Within r2SCAN+U, NbFeEuCaO6 (space group F-43m) is found to have an absorption cross section per particle volume (C_abs/V) for a small sphere immersed in water, 400 to 700 nm of 1.8 μm²/μm³ and an absorption cross section per particle volume (C_abs/V) for a small sphere immersed in water, 700 to 1350 nm of 3.2 μm²/μm³.
RbCsGeTe2Se (space group C2/m) was studied in r2SCAN+rVV10, where its magnitude of the Rb quadrupole coupling constant equals 7.76 MHz, its highest nuclear quadrupole resonance frequency of rubidium equals 4.02 MHz, its Vzz at the Ge nucleus equals -7.63 ×10²¹ V/m², its Ge quadrupolar asymmetry parameter ηQ equals 0.70, its magnitude of the Ge quadrupole coupling constant equals 36.2 MHz and its highest nuclear quadrupole resonance frequency of germanium equals 5.78 MHz.
Within r2SCAN, WSc2N4 (space group Pmma) is found to have a net magnetic moment μ of 0.00 μB per atom.
Within r2SCAN+SOC, mobile electrons in Ca6Se5S (space group C2/m) is found to have a maximum power factor per unit relaxation time (PF/τ) at 300 K of 11 ×10¹⁰ W/(m K² s), a maximum power factor per unit relaxation time (PF/τ) at 600 K of 29 ×10¹⁰ W/(m K² s) and a maximum power factor per unit relaxation time (PF/τ) at 900 K of 50 ×10¹⁰ W/(m K² s).
Within r2SCAN+rVV10, Zr2MnRb2Se6 (space group C2/m) is found to have an electron effective mass me* along the a direction of 0.66 m_0, an effective mass of electrons along the crystallographic b axis of 0.99 m_0 and a me* (⊥ ab) of 3.1 m_0.
Within r2SCAN, a configurationally random alloy of (Mg0.738Ni0.262)2Si (space group Fm-3m) (remark: The cell didn't keep the structure that is given, since its atoms moved up to 1.8 Å from their sites, so its values are those of a distorted form) is found to have a mixing enthalpy ΔH_mix of 133.6 meV atom⁻¹, a regular solution parameter Ω of 1.037 eV per shared site, a D_calc of 2.85 g/cm³ and an excess volume over the linear Vegard interpolation between end members of -0.4 %.
MnBiSbO6 (space group P-31c) was studied in r2SCAN+U, where its Vzz at the O nucleus equals -9.23 ×10²¹ V/m², its O quadrupolar asymmetry parameter ηQ equals 0.23, its magnitude of the O quadrupole coupling constant equals 5.72 MHz and its highest nuclear quadrupole resonance frequency of oxygen equals 1.70 MHz.
As measured, CsI (Pm-3m) has a volume of 47.62 Å³/atom (diffraction). CsCl-type CsI (space group Pm-3m) was studied in r2SCAN-L, where its volume equals 48.3 Å^3/atom.
Within r2SCAN+rVV10, C2H4N4S (space group P21/c) is found to have a second-order elastic constant C46 of -1.4 GPa.
Within r2SCAN, La2CCl (space group R-3m) is found to have a Vzz at the La nucleus of 0.95 ×10²¹ V/m², a La quadrupolar asymmetry parameter ηQ of 0.00, a magnitude of the La quadrupole coupling constant of 4.75 MHz, a highest nuclear quadrupole resonance frequency of lanthanum of 1.02 MHz, a Vzz at the C nucleus of 0.55 ×10²¹ V/m² and a C quadrupolar asymmetry parameter ηQ of 0.00.
Rb(N2)(N3) (space group Pmmn) was studied in r2SCAN+rVV10, where its volume equals 18.6 Å^3/atom.
Within HSE06, Nb3YO6 (space group R32) is found to have a net magnetic moment μ of 0.00 μB per atom.
Ti2Cr2O7 (space group C2/m) was studied in r2SCAN+U (remark: has imaginary modes), where its largest imaginary phonon frequency equals -47 cm⁻¹, its max. phonon frequency equals 1067 cm⁻¹ and its highest long-wavelength LO phonon frequency ωLO equals 1067 cm⁻¹.
Within r2SCAN, Ir3CeB2 (space group P6/mmm) is found to have a worst-axis resistivity scaling figure of merit ρ0 × λ of 31.5 ×10⁻¹⁶ Ω m² and a current spin polarization of -29 %.
Zn2Sr3Ba2 (space group Cmmm) was studied in r2SCAN, where its unscreened plasma energy of the conduction electrons equals 2.90 eV, its minimum unscreened plasma energy over polarizations equals 2.15 eV, its lowest plasmon excitation energy equals 8.17 eV, its plasmonic quality factor −ε1/ε2 at 633 nm equals 0.87, its solar absorptance of an opaque sample equals 39 % and its light transmittance τv of a 10 nm layer equals 51 %.
Within r2SCAN, PdRh6Mo (space group P4/mmm) is found to have a DOS at the Fermi level of 0.95 per eV per atom.
NiZrAs (space group Pnma) was studied in r2SCAN, where its magnitude of the Ni quadrupole coupling constant equals 6.74 MHz, its highest nuclear quadrupole resonance frequency of nickel equals 3.41 MHz, its Vzz at the As nucleus equals 8.37 ×10²¹ V/m², its As quadrupolar asymmetry parameter ηQ equals 0.20, its magnitude of the As quadrupole coupling constant equals 62.9 MHz and its highest nuclear quadrupole resonance frequency of arsenic equals 31.7 MHz.
KCuThS3 (space group Cmcm) was studied in r2SCAN, where its average longitudinal optical (LO) phonon energy equals 31 meV.
Within r2SCAN shifted to the HSE06 gap, zinc blende LaN is found to have a direct optical absorption coefficient α at λ = 589 nm of 0.00 per μm and an ideal solar cell efficiency for a 0.5 μm thick absorber with direct absorption only of 1.8 %.
KZnAs (space group P63/mmc) (at 600 K) was studied in r2SCAN+rVV10, where its median group velocity of heat-carrying phonons along the direction of highest thermal conductivity equals 2.2 km/s and its median lifetime of heat-carrying phonons along the direction of highest thermal conductivity equals 3.9 ps.
Sr2MnHfSe5 (space group Cmc21) was studied in r2SCAN+rVV10, where its maximum local spin magnetic moment μ_spin within a sphere equals 4.12 Bohr magnetons and its energy difference E_non-AM − EAM between the most stable non-altermagnetic and altermagnetic orders equals -44 meV per magnetic atom.
Holes in Sb4O5Cl2 (space group P21/c) was studied in r2SCAN+SOC, where its thermopower at 300 K for a doping level of 1e+18 cm⁻³ equals 428 uV/K, its thermopower at 300 K for a doping level of 1e+19 cm⁻³ equals 236 uV/K, its thermopower at 300 K for a doping level of 1e+20 cm⁻³ equals 86 uV/K and its thermopower at 300 K for a doping level of 1e+21 cm⁻³ equals 56 uV/K.
Within r2SCAN, Pt7HfCa2As3 (space group I-4m2) is found to have a CIELAB lightness of 76, a redness (a*) of -1, a b* of 2 and a C* of 2.
Within HSE06+SOC, holes in the valence band of Cd2SO6H2 (space group C2/c) is found to have a maximum power factor per unit relaxation time (PF/τ) at 300 K of 10 ×10¹⁰ W/(m K² s), a maximum power factor per unit relaxation time (PF/τ) at 600 K of 21 ×10¹⁰ W/(m K² s) and a maximum power factor per unit relaxation time (PF/τ) at 900 K of 25 ×10¹⁰ W/(m K² s).
Within r2SCAN, Ag4Pd4Mg (space group I4/mmm) is found to have a worst-axis resistivity scaling figure of merit ρ0 × λ of 11.8 ×10⁻¹⁶ Ω m².
Within HSE06+SOC, electrons in ThP2O7 (space group Pa-3) is found to have a thermopower at 300 K for a doping level of 1e+18 cm⁻³ of -407 uV/K, a thermopower at 300 K for a doping level of 1e+19 cm⁻³ of -217 uV/K and a thermopower at 300 K for a doping level of 1e+20 cm⁻³ of -68 uV/K.
1L-HfSe3/1L-WSeTe was studied in HSE06 with r2SCAN's spin-orbit shift (remark: unreliable, as it has next to no gap), where its calculated bandgap of WSeTe equals 1.49 eV and its calculated bandgap of HfSe3 equals 1.05 eV.
AlMgCa2 (space group P4/mmm) was studied in r2SCAN, where its Vzz at the Ca nucleus equals -0.92 ×10²¹ V/m², its Ca quadrupolar asymmetry parameter ηQ equals 0.65, its magnitude of the Ca quadrupole coupling constant equals 0.904 MHz, its highest nuclear quadrupole resonance frequency of calcium equals 0.185 MHz, its Vzz at the Mg nucleus equals -0.86 ×10²¹ V/m² and its Mg quadrupolar asymmetry parameter ηQ equals 0.00.
SnNi3Mg2 (space group P63/mmc) was studied in r2SCAN, where its Re(ε) at 633 nm equals -7.8 and its ε2 at 633 nm equals 13.
Within r2SCAN, Ga4Ru5Hf (space group P4/mmm) is found to have a net magnetic moment μ of 0.08 μB per atom.
CuCaTeF (space group P4/nmm) (biaxial ε∥ = -1.5%, (001) plane) was studied in LAK, where its E(ε) − E(0) equals 3.009 meV atom⁻¹ and its mean in-plane normal stress in the tension-positive convention equals -1.646 GPa.
Within LDA, CuAl2-type In2Cu (space group I4/mcm) is found to have an electronic DOS in a window of about ±0.2 eV centered on the Fermi energy of 0.381 states/eV per atom.